formula  symmetry  case  experiment  method  result
TaTiC$_{2}$  R$\bar{3}$m, No. 166  -  -  PBEsol  entropy at 298.15 K 64.72 J/(mol K)
LiCu$_{2}$Zn  Fm$\bar{3}$m, No. 225  -  -  PBEsol  lowest optical phonon at the zone centre (negative if imaginary) 135.7 cm⁻¹; mean linear thermal expansion coefficient at 300 K 20.79 10⁻⁶/K; mean Grüneisen parameter at 300 K 1.928; heat capacity at constant pressure at 300 K 93.96 J/(mol K); entropy at 298.15 K 126.36 J/(mol K)
PrBr  P6$_{3}$/mmc, No. 194  -  -  PBEsol, quasi-harmonic to first order, at constant pressure  heat capacity at constant pressure at 300 K by PBEsol 52.2 J/(mol K)
KYTe$_{2}$  R$\bar{3}$m, No. 166  -  -  PBEsol  lowest optical phonon at the zone centre (negative if imaginary) 93.02 cm⁻¹; mean linear thermal expansion coefficient at 300 K 17.60 10⁻⁶/K; mean Grüneisen parameter at 300 K 1.350; heat capacity at constant pressure at 300 K 99.48 J/(mol K); entropy at 298.15 K 175.48 J/(mol K)
Ti$_{3}$SnH$_{2}$  P4$_{2}$/mmc, No. 131  double counting: fixed, kelvin: 600  -  PBEsol+DMFT at 600 K with a fixed double counting  magnetic ions' share of the states at the poorer edge of the gap by DMFT, taken as 0 if there is no gap or a wide band sets it 0.0 %; electronic heat capacity coefficient by DMFT 18.6 mJ/(mol K²)
Zr2N  P42/mnm  -  -  PBEsol, harmonic, at constant volume  harmonic heat capacity at 298 K by PBEsol 62.4 J/(mol K)
Ba$_{2}$PI  R$\bar{3}$m, No. 166  -  -  PET-OMAD-S (machine-learned potential)  lowest optical phonon at the zone centre (negative if imaginary) 53.21 cm⁻¹; mean linear thermal expansion coefficient at 300 K 18.75 10⁻⁶/K; mean Grüneisen parameter at 300 K 1.342; heat capacity at constant pressure at 300 K 99.68 J/(mol K); entropy at 298.15 K 192.12 J/(mol K)
ThB4  P4/mbm  -  -  PBEsol, harmonic  ratio of the lowest phonon gap's upper edge to its lower (1 if there is no gap) by PBEsol 1.98; zero-point energy by PBEsol 97.9 meV per atom; vibrational entropy at 298 K by PBEsol 66.0 J/(mol K); harmonic heat capacity at 298 K by PBEsol 75.0 J/(mol K)
CaTl3  Pm-3m  -  -  PET-OMAD-S (machine-learned potential)  lowest optical phonon at the zone centre (negative if imaginary) 51.98 cm⁻¹; mean linear thermal expansion coefficient at 300 K 30.27 10⁻⁶/K; mean Grüneisen parameter at 300 K 2.226; heat capacity at constant pressure at 300 K 104.40 J/(mol K); entropy at 298.15 K 218.36 J/(mol K)
Tl2Ba2O3  I213  -  -  a learned potential, quasi-harmonic to first order, at constant pressure, on a structure that the potential relaxed and DFT didn't  heat capacity at constant pressure at 300 K by a learned potential 166.6 J/(mol K)
Yb$_{2}$AlSi$_{2}$  P4/mbm, No. 127  -  -  PBEsol, quasi-harmonic to first order, at constant pressure, with the electrons' part, if any  heat capacity at constant pressure at 300 K by PBEsol 121.0 J/(mol K)
antiperovskite Sr$_{3}$NSb  Pm$\bar{3}$m, No. 221  -  -  PET-OMAD-S (machine-learned potential)  mean linear thermal expansion coefficient at 300 K 8.220 10⁻⁶/K; mean Grüneisen parameter at 300 K 0.827; heat capacity at constant pressure at 300 K 118.05 J/(mol K); entropy at 298.15 K 196.45 J/(mol K)
AgReO$_{4}$  Pnma, No. 62  -  -  a learned potential, harmonic, at constant volume, on a structure that the potential relaxed and DFT didn't  harmonic heat capacity at 298 K by a learned potential 115.2 J/(mol K)
Ir$_{2}$ZnGe  Fm$\bar{3}$m, No. 225  -  -  a learned potential, quasi-harmonic to first order, at constant pressure, on a structure that the potential relaxed and DFT didn't  heat capacity at constant pressure at 300 K by a learned potential 96.8 J/(mol K)
B1 PbSe  -  under an applied pressure of 8 GPa  PbSe (Fm-3m) at ambient pressure: linear thermal expansion coefficient 19.5 10⁻⁶/K (298 K), standard entropy 102.5 J/(mol K) (298 K); PbSe (NaCl type, Fm-3m) at ambient pressure: Grüneisen parameter 1.65; PbSe (cubic, Fm-3m) at ambient pressure: heat capacity 50 J/(mol K) (single crystal)  PET-OMAD-S (machine-learned potential)  mean linear thermal expansion coefficient at 300 K 11.39 10⁻⁶/K; mean Grüneisen parameter at 300 K 1.797; heat capacity at constant pressure at 300 K 49.64 J/(mol K); entropy at 298.15 K 92.84 J/(mol K)
Na2AuP  Cmcm  -  -  PBEsol, harmonic  vibrational entropy at 298 K by PBEsol 152.4 J/(mol K); lowest phonon among the waves that double the cell (negative if imaginary) by PBEsol 33 cm⁻¹; highest phonon at Γ without the LO shift by PBEsol 346 cm⁻¹; mean phonon frequency by PBEsol 149 cm⁻¹; zero-point energy by PBEsol 27.8 meV per atom; ratio of the lowest phonon gap's upper edge to its lower (1 if there is no gap) by PBEsol 1.03
wurtzite BP  P6$_{3}$mc, No. 186  under an applied pressure of 4 GPa  BP (zincblende, F-43m) at ambient pressure: standard entropy 26.8 J/(mol K) (298.15 K)  PBEsol  entropy at 298.15 K 19.650 J/(mol K)
NaCl-type SrTe  -  -  -  PBEsol  mean linear thermal expansion coefficient at 300 K 15.25 10⁻⁶/K; mean Grüneisen parameter at 300 K 1.456; heat capacity at constant pressure at 300 K 49.90 J/(mol K); entropy at 298.15 K 91.70 J/(mol K)
Cs$_{3}$KZnSe$_{3}$  P31c, No. 159  -  -  PET-MAD, harmonic (on a structure that the potential relaxed and DFT didn't)  ratio of the lowest phonon gap's upper edge to its lower (1 if there is no gap) by a learned potential 1.34; zero-point energy by a learned potential 16.8 meV per atom; vibrational entropy at 298 K by a learned potential 407.2 J/(mol K); harmonic heat capacity at 298 K by a learned potential 195.2 J/(mol K)
ScInAlN3  P3m1  -  -  PBEsol  heat capacity at constant pressure at 300 K 117.30 J/(mol K); entropy at 298.15 K 104.04 J/(mol K); long-wavelength refractive index (mean over directions) 2.866; birefringence (extraordinary less ordinary index) -0.005
fcc Ca  Fm-3m  -  linear thermal expansion coefficient 22 10⁻⁶/K (below 300 C), Grüneisen parameter 1.09 (298 K, heat capacity taken from Debye model, expansion and bulk modulus), heat capacity 25.2 J/(mol K) (291 K), standard entropy 41.6 J/(mol K) (298.15 K)  PBEsol  mean linear thermal expansion coefficient at 300 K 20.24 10⁻⁶/K; mean Grüneisen parameter at 300 K 1.064; heat capacity at constant pressure at 300 K 25.61 J/(mol K); entropy at 298.15 K 42.20 J/(mol K)
KB$_{6}$  Pm$\bar{3}$m, No. 221  -  -  r2SCAN, quasi-harmonic to first order, at constant pressure  heat capacity at constant pressure at 300 K by r2SCAN 105.0 J/(mol K)
hexagonal VB$_{2}$  -  -  linear thermal expansion coefficient 7.6 10⁻⁶/K (300 to 1300 K), heat capacity 46.98 J/(mol K) (AlB2 type), standard entropy 7.2 cal/(mol K) (298 K)  PET-OMAD-S (machine-learned potential)  mean linear thermal expansion coefficient at 300 K 5.141 10⁻⁶/K; mean Grüneisen parameter at 300 K 1.320; heat capacity at constant pressure at 300 K 45.54 J/(mol K); entropy at 298.15 K 32.01 J/(mol K)
Ge$_{5}$C$_{3}$  P$\bar{4}$3m, No. 215  -  -  PET-OMAD-S (machine-learned potential)  mean linear thermal expansion coefficient at 300 K 5.202 10⁻⁶/K; mean Grüneisen parameter at 300 K 0.931; heat capacity at constant pressure at 300 K 153.60 J/(mol K); entropy at 298.15 K 156.16 J/(mol K)
Rb$_{2}$TlIn$_{2}$  I4/mmm, No. 139  -  -  harmonic phonons (PBEsol, with r2SCAN's Born charges)  ratio of the lowest phonon gap's upper edge to its lower (1 if there is no gap) by PBEsol 1; zero-point energy by PBEsol 12.6 meV per atom; vibrational entropy at 298 K by PBEsol 290.0 J/(mol K); harmonic heat capacity at 298 K by PBEsol 123.0 J/(mol K)
LiAlO2  I-42d  -  LiAlO2 (phase not stated): heat capacity 67.8 J/(mol K) (298 K)  PBEsol, quasi-harmonic to first order, at constant pressure  heat capacity at constant pressure at 300 K by PBEsol 68.4 J/(mol K)
L12 ScAl$_{3}$  -  under an applied pressure of 15 GPa  ScAl3 (Pm-3m) at ambient pressure: linear thermal expansion coefficient 16 10⁻⁶/K (polycrystal, 298 to 1173 K, push-rod dilatometry)  PBEsol  lowest optical phonon at the zone centre (negative if imaginary) 294.1 cm⁻¹; mean linear thermal expansion coefficient at 300 K 7.198 10⁻⁶/K; mean Grüneisen parameter at 300 K 1.351; heat capacity at constant pressure at 300 K 85.72 J/(mol K); entropy at 298.15 K 77.52 J/(mol K)
LiScAl$_{6}$  Fm$\bar{3}$m, No. 225  -  -  PBE  mean linear thermal expansion coefficient at 300 K 16.04 10⁻⁶/K; mean Grüneisen parameter at 300 K 1.636; heat capacity at constant pressure at 300 K 185.36 J/(mol K); entropy at 298.15 K 200.16 J/(mol K)
ZrPtGe  F$\bar{4}$3m, No. 216  -  -  PBEsol  lowest optical phonon at the zone centre (negative if imaginary) 177.6 cm⁻¹; mean electronic relative permittivity 17.25; mean linear thermal expansion coefficient at 300 K 6.859 10⁻⁶/K; mean Grüneisen parameter at 300 K 1.614; heat capacity at constant pressure at 300 K 71.37 J/(mol K); entropy at 298.15 K 99.60 J/(mol K)
BaAg$_{2}$S$_{2}$  P$\bar{3}$m1, No. 164  element: Ba  -  PBEsol, harmonic  ratio of the lowest phonon gap's upper edge to its lower (1 if there is no gap) by PBEsol 1.37; zero-point energy by PBEsol 24.2 meV per atom; vibrational entropy at 298 K by PBEsol 209.5 J/(mol K); mean frequency of Ba's vibrations by PBEsol 95 cm⁻¹; mean force constant of Ba by PBEsol 84 N/m; root-mean-square displacement of Ba along one axis at 0 K by PBEsol 0.0388 Å
VNi$_{2}$Pd$_{4}$Pt$_{3}$  P2/m, No. 10  -  -  a learned potential, harmonic, at constant volume, on a structure that the potential relaxed and DFT didn't  harmonic heat capacity at 298 K by a learned potential 237 J/(mol K)
rock-salt PbTe  Fm$\bar{3}$m, No. 225  -  linear thermal expansion coefficient 19.8 10⁻⁶/K (300 K), Grüneisen parameter 2.03 (rocksalt, X-ray diffraction), heat capacity 50.5 J/(mol K) (298 K), standard entropy 26.26 cal/(mol K) (altaite, 298 K)  LDA  mean linear thermal expansion coefficient at 300 K 16.62 10⁻⁶/K; mean Grüneisen parameter at 300 K 1.933; heat capacity at constant pressure at 300 K 50.76 J/(mol K); entropy at 298.15 K 106.74 J/(mol K)